{"formula": "double perovskite calcium orthotellurate", "xc": "r2SCAN, at 300 K with vibrations", "volume at 300 K with vibrations by r2SCAN [Å³ per atom]": 13.14}
{"formula": "Sr6Y2Al4O15", "sg": "C2", "xc": "r2SCAN, at 300 K with vibrations", "volume at 300 K with vibrations by r2SCAN [Å³ per atom]": 14.55}
{"formula": "chalcopyrite copper aluminum diselenide", "measured": "volume 21.54 Å³/atom (diffraction)", "xc": "r2SCAN+rVV10, at 300 K with vibrations", "volume at 300 K with vibrations by r2SCAN [Å³ per atom]": 21.55}